First-principles data

Crystal, Space group, Method, Remark, Result, measured
NbYN2, P6_3/mmc, HSE06, -, computed lowest direct bandgap 0.76 eV; computed electronic band gap Eg with SOC included 0.35 eV; computed spin-orbit-corrected direct band-gap energy 0.70 eV, -
BiGeSe2I, C2/m, HSE06, -, computed lowest direct bandgap 1.21 eV, -
TbNaSe2, R-3m, HSE06, 4f levels left out, computed lowest direct bandgap 3.60 eV, -
Mn3SbP4O16, Cm, HSE06, -, computed lowest direct bandgap 0.22 eV, -
C20H36Cl2CuN12O8, P-1, HSE06, -, computed lowest direct bandgap 3.62 eV, -
InCdF5, C2/c, HSE06, -, computed lowest direct bandgap 5.40 eV; computed electronic band gap Eg with SOC included 5.40 eV, -
SnPt2Se6, C2/m, HSE06, -, computed lowest direct bandgap 1.60 eV; computed electronic band gap Eg with SOC included 0.97 eV; computed spin-orbit-corrected direct band-gap energy 1.58 eV, -
Cs2(NO2)(NO3), Ima2, HSE06, -, computed lowest direct bandgap 4.34 eV; computed electronic band gap Eg with SOC included 4.25 eV, -
chalcopyrite SnCdP2, I-42d, HSE06, -, computed lowest direct bandgap 1.15 eV, band gap = 1.15 eV (chalcopyrite)
ErTaO4, P2/c, HSE06, 4f levels left out, computed lowest direct bandgap 6.14 eV, -
C11H14N2O5, P2_1, r2SCAN+rVV10, -, computed lowest direct bandgap 3.92 eV, -
BaSiTe3, P-1, HSE06, -, computed lowest direct bandgap 1.56 eV; computed electronic band gap Eg with SOC included 1.42 eV; computed spin-orbit-corrected direct band-gap energy 1.42 eV, -
C11H17N3O3, Pc, HSE06, -, computed lowest direct bandgap 4.42 eV; computed electronic band gap Eg with SOC included 4.22 eV, -
Re2NaK3O9, P6_3/mmc, HSE06, -, computed lowest direct bandgap 3.44 eV; computed electronic band gap Eg with SOC included 3.36 eV; computed spin-orbit-corrected direct band-gap energy 3.36 eV, -
SrCaPdO3, Imm2, HSE06, -, computed lowest direct bandgap 2.41 eV; computed electronic band gap Eg with SOC included 2.15 eV, -
SnBiSbO6, P-31c, HSE06, -, computed lowest direct bandgap 3.86 eV; computed electronic band gap Eg with SOC included 3.02 eV; computed spin-orbit-corrected direct band-gap energy 3.41 eV, "SnBiSbO6 (cubic pyrochlore, Fd-3m): band gap = 2.83 eV (powder, UV-vis diffuse reflectance)"